Calculated properties

We ran r²SCAN+rVV10 with HSE06 band edges on a film of cubic SrTiO3(100) on orthorhombic La3TaO7(100), lattice match 2 and found that its valence-band offset (SrTiO3 minus La3TaO7) is 0.155 eV and its conduction-band offset (SrTiO3 minus La3TaO7) is -1.44 eV.
We ran r2SCAN on W2MnFe3 (space group R-3m) and found that its absolute value of the spin moment μS at the Mn site (SOC included) is 2.71 μB and its absolute value of the spin moment μS at the Fe site (SOC included) is 2.39 μB.
We ran r2SCAN on Ca2InRuO6 (space group P21/c) and found that its per-atom electron population of the occupied O(2p) states is 5.0 and its occupied O 2p band centre relative to the VBM is -2.67 eV.
When RaAu2Bi4 (space group P42/mnm, No. 136) is calculated with r²SCAN+rVV10, the bulk modulus is 58 GPa.
When TlAuCl2 (space group R-3m, No. 166) is calculated with r²SCAN shifted to the HSE06 gap + spin-orbit coupling, the n(0) is 2.05, the ε∞ is 4.20, the refractive index at 589 nm is 2.14, the long-wavelength birefringence is 0.277, the birefringence Δn at 589 nm is 0.299 and the constringence is 14.
When Mg4RhIrSn2 (space group P-6m2) is calculated with r2SCAN, the average Mg Bader charge is 1.53 e, the average Rh Bader charge is -2.57 e, the average Ir Bader charge is -3.05 e and the average Sn Bader charge is -0.26 e.
When electrons in the conduction band of YSc3(BO3)4 (space group P-1, No. 2) is calculated with HSE06 + spin-orbit coupling, the Seebeck coefficient (1e+18 cm⁻³ doping, 300 K) is -575 μV/K, the Seebeck coefficient (1e+19 cm⁻³ doping, 300 K) is -379 μV/K, the Seebeck coefficient (1e+20 cm⁻³ doping, 300 K) is -203 μV/K and the Seebeck coefficient (1e+21 cm⁻³ doping, 300 K) is -87 μV/K.
We ran r2SCAN on the (010) surface of Gd2Si2O7 (space group Pnma) (ending in Gd over 2 O) and found that its energy of occupied surface states above the valence band maximum is 0.15 eV, its offset of the empty surface band minimum below the bulk CBM is 1.62 eV and its azimuthally averaged tensile surface stress is -0.4 N/m.
When TiNbMo (space group I4mm, No. 107) is calculated with r2SCAN, the average Ti Bader charge is 0.98 e, the average Nb Bader charge is 0.03 e and the average Mo Bader charge is -1.01 e.
When BaZrGe2O7 (space group C2) is calculated with r2SCAN (remark: signs depend on the cell's orientation), the e34 coefficient is -0.16 C m⁻² and the e36 coefficient is -0.28 C m⁻².
We ran Eliashberg theory (on r²SCAN's linear response, with PBEsol's spin-orbit correction) on HfNi4P2 (space group P42/mnm, No. 136) and found that its electronic heat capacity coefficient calculated with r2SCAN, after any correction for spin-orbit interaction is 18.57 mJ/(mol K²), its superconducting transition temperature from anisotropic Eliashberg theory in r2SCAN, including any correction for spin-orbit coupling is 0.7 K, its λe-ph is 0.41, its superconducting Tc within the isotropic approximation to Eliashberg theory is 0.4 K, its clean-limit London penetration depth (r2SCAN, with any spin-orbit correction) is 70 nm and its ξ0 (clean limit) is 583 nm.
We ran HSE06 + spin-orbit coupling on electrons in the conduction band of cubic double perovskite Sr2GaSbO6 and found that its maximum S²σ/τ at 300 K is 2.0 ×10¹⁰ W/(m K² s), its maximum S²σ/τ at 600 K is 5.6 ×10¹⁰ W/(m K² s) and its maximum S²σ/τ at 900 K is 10 ×10¹⁰ W/(m K² s).
We ran vdW-DF3-opt2 on Magnéli phase Ti4O7 and found that its lattice parameter a is 5.579 Å, its unit cell dimension b is 6.888 Å, its length of lattice vector c is 7.118 Å, its angle between the b and c axes is 64.21 degrees, its crystallographic angle β is 71.31 degrees and its interaxial angle gamma is 75.32 degrees. Measurements on Ti4O7 (P-1) find a = 5.593 Å (X-ray diffraction, on the paper's own axes).
We ran r2SCAN on Mg4PdCu3 (space group P4/mmm) and found that its real permittivity ε′ at 633 nm is -14 and its imaginary part of the relative permittivity at 633 nm is 12.
When Pt_Cu in PdCu4Sb (space group F-43m, No. 216) (on 1 of 16 sublattice sites) is calculated with PET-OMat-S (machine-learned potential), the ΔE_sub is -0.3 eV.
We ran r2SCAN on Li2LaAtO6 (space group R-3, No. 148) and found that its basal-plane hole effective mass is 4.5 mₑ and its effective mass of holes in the c direction is 1.7 mₑ.
When a film of tetragonal HfO2(101) on rhombohedral Ba2BiSbO6(0001) is calculated with r²SCAN+rVV10 with HSE06 band edges, the valence-band offset (HfO2 minus Ba2BiSbO6) is -3.35 eV.
When CaCrF4 (space group I4/mcm, No. 140) is calculated with r²SCAN+U, the distance to the convex hull is 0.0 meV/atom and the calculated density is 3.59 g/cm^3.
When Bi2Ga2Te5 (space group P-3m1, No. 164) is calculated with LDA, the calculated density is 7.71 g/cm^3, the ΔE vs. competing phases is 88 meV/atom and the DOS at the Fermi level is 0.36 per eV per atom.
When Au2GaBr6 (space group C2/c, No. 15) is calculated with r²SCAN+rVV10, the Fermi-level DOS projected onto Au 5d orbitals (per eV per Au atom) is 0.37, the Fermi-level DOS projected onto Ga 4s orbitals (per eV per Ga atom) is 0.002, the Fermi-level DOS projected onto Ga 4p orbitals (per eV per Ga atom) is 0.007 and the Fermi-level DOS projected onto Br 4p orbitals (per eV per Br atom) is 0.19.
We ran HSE06 on MgHfZrPd (space group P4mm) and found that its density of states within about 0.4 eV of the Fermi energy is 0.453 states/eV per atom.
We ran r²SCAN+U on Ba4Mn3O10 (space group Cmce, No. 64) and found that its distance to the convex hull is 0.0 meV/atom and its calculated density is 6.08 g/cm^3.
When the (20-1) facet of CeCoGa (space group C2/m, No. 12) (Ce termination above Ga) is calculated with r2SCAN, the outward displacement of the outermost Ce atoms relative to the slab centre is -0.06 Å.
When alpha-KHF2 (space group I4/mcm, No. 140) is calculated with r2SCAN, the 11 component of the elastic stiffness tensor in Voigt notation is 55.6 GPa, the 12 component of the elastic stiffness tensor in Voigt notation is 27.4 GPa, the 13 component of the elastic stiffness tensor in Voigt notation is 17.9 GPa, the 33 component of the elastic stiffness tensor in Voigt notation is 49.9 GPa, the 44 component of the elastic stiffness tensor in Voigt notation is 12.9 GPa and the 66 component of the elastic stiffness tensor in Voigt notation is 24.0 GPa.
When Zr5Pb3P (space group P63/mcm, No. 193) is calculated with r2SCAN, the imaginary part of the dielectric constant due to interband transitions at 0.5 eV is 37, the imaginary part of the dielectric constant due to interband transitions at 0.75 eV is 33, the imaginary part of the dielectric constant due to interband transitions at 1 eV is 28, the imaginary part of the dielectric constant due to interband transitions at 1.25 eV is 20, the imaginary part of the dielectric constant due to interband transitions at 1.5 eV is 23 and the imaginary part of the dielectric constant due to interband transitions at 2 eV is 21.
We ran r2SCAN on Ca4CuZn3 (space group Pmm2, No. 25) and found that its electric field gradient Vzz at Cu is -3.16 ×10²¹ V/m², its EFG asymmetry (Cu) is 0.65, its unsigned quadrupole coupling constant (QCC) of Cu is 16.8 MHz and its highest pure quadrupole resonance frequency of copper is 8.98 MHz.
When SrAl2As2O7 (space group R32, No. 155) is calculated with r2SCAN, the electric field gradient Vzz at Sr is -2.47 ×10²¹ V/m², the EFG asymmetry (Sr) is 0.00, the unsigned quadrupole coupling constant (QCC) of Sr is 18.2 MHz, the highest pure quadrupole resonance frequency of strontium is 3.03 MHz, the electric field gradient Vzz at Al is -1.56 ×10²¹ V/m² and the EFG asymmetry (Al) is 0.00.
When La2Zr2O7 (space group Cmc21) is calculated with HSE06, the ε∞ is 4.11, the index of refraction is 2.03, the double refraction is 0.044, the R (below Eg) is 0.115 and the αel is 19.8 Å³ per formula unit.
We ran r2SCAN on ZnBeSi2N4 (space group I-4, No. 82) (at a temperature of 300 K) and found that its lattice heat conductivity is 53 W m-1 K-1, its kL (no isotope scattering) is 58 W m-1 K-1, its lattice thermal conductivity at a grain size of 100 nm is 19 W m-1 K-1, its lattice thermal diffusivity (D_lat) is 21 mm²/s, its volumetric heat capacity at constant volume is 2.57 MJ/(m³ K) and its heat-capacity-weighted mean anharmonic linewidth relative to frequency (%) is 0.35.
When orthorhombic Nb5B6(010) on top of cubic MgTe2(100) is calculated with r²SCAN+rVV10, the shortest interatomic distance across the interface is 2.83 Å and the interface dipole potential step ΔV is 0.30 eV.
When the B 1s core level of AlB2-type ZrB2 (space group P6/mmm) is calculated with HSE06, the binding energy relative to the Fermi level is 188.04 eV.
We ran r²SCAN+U and HSE06 on NiGaAlO4 (space group Imma, No. 74) and found that its centre of the most intense infrared absorption band is 622 1/cm, its intensity of the strongest IR band is 602 km/mol, its total intensity of the IR-active modes is 4539 km/mol and its highest longitudinal-optic (LO) polar mode frequency is 804 1/cm.